Calculated properties

monoclinic K6Si2O7 (space group P2_1/c, No. 14), Tb_K, at (0.29, 0.53, 0.05), Wyckoff 4e, for the growth condition that minimizes the defect's E_f
functional: r2SCAN with HSE06 band edges
remark: further charges may be stable
formation energy with Fermi level at valence band top (charge +2): -5.35 eV

rhombohedral ZrIn2CaO6 (space group R3, No. 146)
functional: r2SCAN + SOC
valence spin splitting: 9 meV
conduction spin splitting: 0.00 meV

trigonal Zn2CaN2 (space group P-3m1, No. 164)
functional: HSE06
formation energy: -0.40 eV/atom

tetragonal Co2FeTi (space group P4/mmm, No. 123)
functional: r2SCAN
electrons per atom (filled shells, Ti 3d): 3.0
band centre from the Fermi level (filled shells, Ti 3d): -2.47 eV
electrons per atom (filled shells, Fe 3d): 6.6
band centre from the Fermi level (filled shells, Fe 3d): -3.66 eV
electrons per atom (filled shells, Co 3d): 7.8
band centre from the Fermi level (filled shells, Co 3d): -2.81 eV

tetragonal CaWO4 (calcium wolframate) (space group I4_1/a, No. 88), Li_Ca
functional: HSE06
remark: further charges may be stable
transition level above valence band (+1/-1): 0.84 eV
transition level below conduction band (+1/-1): 4.85 eV

orthorhombic LiAuF4 (lithium tetrafluoroaurate) (space group Cmc2_1, No. 36)
functional: r2SCAN+rVV10
volume: 12.7 Å³/atom
experiment: LiAuF4 (C2/c): volume = 12.22 Å³/atom (diffraction)

orthorhombic PtGeSe (space group Pca2_1, No. 29), Cl_Se, growth conditions most conducive to defect formation
functional: r2SCAN with HSE06 band edges
remark: further charges may be stable
formation energy with Fermi level at valence band top (charge +1): -0.07 eV
formation energy with Fermi level at valence band top (charge 0): 0.78 eV

monoclinic Pt2SeS3 (space group C2/m, No. 12), electrons
functional: r2SCAN + SOC
remark: The undoped crystal's own electrons and holes change the coefficient by 10 μV/K or more up to 10¹⁸ per cm³ at 900 K, and the second set's often at heavier doping and lower temperature too. Those values hang on the gap, and on giving electrons and holes the same relaxation time. r2SCAN usually makes a gap too narrow. HSE06 gives these bands a gap of 1.45 eV
Seebeck coefficient at 300 K (doping 1e+18 per cm³): -573 μV/K
Seebeck coefficient at 300 K (doping 1e+19 per cm³): -376 μV/K
Seebeck coefficient at 300 K (doping 1e+20 per cm³): -191 μV/K
Seebeck coefficient at 300 K (doping 1e+21 per cm³): -69 μV/K

Mg3Pt2Al (space group Fd-3m)
functional: r2SCAN
shear modulus: 54.5 GPa
Young's modulus: 140 GPa
Poisson ratio: 0.29
density: 7.90 g/cm³
hydrostatic bulk modulus: 109 GPa
universal anisotropy index: 0.03

triclinic BaSbSe2F (space group P-1, No. 2)
functional: r2SCAN+rVV10
electron mass within layers: 0.35 m_e
electron density of states mass: 1.1 m_e
effective density of conduction states at 300 K: 2.7e+19 per cm³
distance to the next conduction band: 0.32 eV
hole mass: 3.1 m_e
hole mass within layers: 2.2 m_e

D022 VNi3 (space group I4/mmm)
functional: PBEsol
theoretical band gap: 0.00 eV

orthorhombic AuLi3S2 (space group Ibam, No. 72)
functional: r2SCAN shifted to the HSE06 gap
refractive index at 589 nm (along a): 2.43
refractive index at 589 nm (along b): 2.41
refractive index at 589 nm (along c): 2.46